Computed values

Compound, Symmetry, Case, Method, Remark, Result, experiment
Ta3Nb4Mn, P4/mmm, -, DFT (r2SCAN), -, average Bader volume of Ta 18.6 Å³; average Bader volume of Nb 17.1 Å³; average Bader volume of Mn 15.4 Å³, -
SrSnIrO6, P-31c, -, DFT (r2SCAN), -, effective mass of conduction electrons within the a–b plane 1.6 m₀; electron effective mass me* along the c direction 8.1 m₀, -
InSe(0001) [P6̄m2] on a tetragonal BaSe₃(101) substrate, -, -, r2SCAN+rVV10 with HSE06 band edges, -, band offset VBM(InSe) − VBM(BaSe₃) -0.279 eV; band offset CBM(InSe) − CBM(BaSe₃) -1.04 eV, -
Mn₂TiO₆, P4₂/mnm, -, r2SCAN+U, -, ρ_calc 4.85 g/cm³; E_hull (compound itself excluded from the hull) 15 meV atom⁻¹, -
BeAg2SnO4, I-4, -, v2-sregTM, doubtful: the gap is so narrow that the bands may be crossed or inverted, "computed direct gap Eg,dir 0.245 eV", -
hexagonal close-packed Lu, -, -, vdW-DF-cx, -, effective isotropic shear modulus μ 35.5 GPa; polycrystalline elastic modulus E 86.1 GPa; ν_iso 0.215; second-order elastic constant C11 99.0 GPa; second-order elastic constant C12 29.3 GPa; second-order elastic constant C13 23.6 GPa, "shear modulus 27.1 GPa, Young's modulus 68.4 GPa (hcp, 300 K), Poisson's ratio 0.261 (hcp, 300 K), C11 86.23 GPa (single crystal, ultrasonic), C12 32 GPa (single crystal, ultrasonic), C13 28 GPa (single crystal, ultrasonic)"
Y11Ni4Zn9, Cmmm, -, DFT (r2SCAN), -, modulus of rigidity (G) 25 GPa; tensile modulus 67 GPa, -
Li10SnP2S12, P42mc, -, hybrid DFT (HSE06), -, average volume per atom 19.8 A^3/atom, -
(001) Fe₃Co surface, Cmcm, terminated by Fe₃Co over Fe₃Co, DFT (r2SCAN), -, surface energy 2.65 J m⁻², -
MgPd4Ga3, R3, -, DFT (r2SCAN), -, n(Pd 4d) per atom summed over filled states 9.4; band center ε_4d − EF of occupied Pd states -3.37 eV; n(Ga 4s) per atom summed over filled states 1.2; band center ε_4s − EF of occupied Ga states -6.80 eV; n(Ga 4p) per atom summed over filled states 2.2; band center ε_4p − EF of occupied Ga states -3.64 eV, -
V₂Ni₄Pt₃, P1̄, -, DFT (r2SCAN), -, magnetisation μ0M 0.10 T; spin polarization P at the Fermi energy -29 %, -
orthorhombic Sc₂Mo₃O₁₂, -, vanadium on the Sc site, hybrid DFT (HSE06), -, (+/2+) defect level above the top of the valence band 1.26 eV; (+/2+) defect level below the bottom of the conduction band 3.89 eV; (0/+) defect level above the top of the valence band 2.52 eV; (0/+) defect level below the bottom of the conduction band 2.62 eV; (-/0) defect level above the top of the valence band 4.38 eV; (-/0) defect level below the bottom of the conduction band 0.76 eV, -